First-principles data

rhombohedral Co2ZnC (R-3m, No. 166) by r²SCAN -> absorption of a small sphere in water (400 to 700 nm) 12 μm²/μm³, absorption of a small sphere in water (700 to 1350 nm) 4.6 μm²/μm³
W3MoTe2Se6 (P-6m2) by r2SCAN+rVV10 and r2SCAN -> electron Frohlich coupling 0.035, electron polaron binding 1.1 meV, electron polaron mass 0.52 m_e
alpha-cristobalite SiO2 (P41212) by r²SCAN -> volume 14.3 Å³/atom [expt.: volume = 14.35 Å³/atom (diffraction)]
scheelite-type LuVO4, N substitutional on O (N_{O}), in the growth that favours it most by r2SCAN with HSE06 band edges (remark: further charges may be stable) -> formation energy with Fermi level in mid gap 2.98 eV
monoclinic Ni4Au (C2/m, No. 12), on the lattice of Pt4Au by EAM (force field) -> lowest optical phonon at the zone centre (negative if imaginary) 22.36 cm⁻¹
rhombohedral Mg2AlCr3S8 (R-3m, No. 166), at 600 K by r²SCAN -> lattice thermal conductivity 8.3 W/(m K), isotopically pure lattice thermal conductivity 8.4 W/(m K), lattice thermal conductivity in 100 nm grains 5.0 W/(m K), lattice thermal diffusivity 3.9 mm²/s, isochoric heat capacity 2.12 MJ/(m³ K), heat capacity weighted anharmonic linewidth percent of frequency 1.4
tetragonal CaWO4, Mg substitutional on W (Mg_{W}), 1 in 8 by DFT-LDA (remark: doubtful) -> computed widest gap near the Fermi level 3.244 eV
triclinic GeB2O5 (P1, No. 1) by HSE -> computed band gap 6.79 eV
monoclinic LiAl5Sb4Te2 (C2, No. 5), (110) face by r2SCAN+rVV10 -> surface energy 0.63 J/m2
rhombohedral MoS2(0001)/hexagonal CdS(0001)B, fit 2 by r2SCAN+rVV10 with HSE06 band edges -> valence offset (film less substrate) -0.0445 eV, conduction offset (film less substrate) -0.825 eV
GdTaO4 (P2/c), at 600 K by r²SCAN -> median free path (heat carriers) 13 nm, median speed (heat carriers) 2.7 km/s, median lifetime (heat carriers) 4.3 ps
rhombohedral YCuAu4Ga2 (R-3m, No. 166) by r²SCAN -> colour CIELAB (L*) 84, colour CIELAB (a*) 7, colour CIELAB (b*) 8, colour CIELAB (C*) 10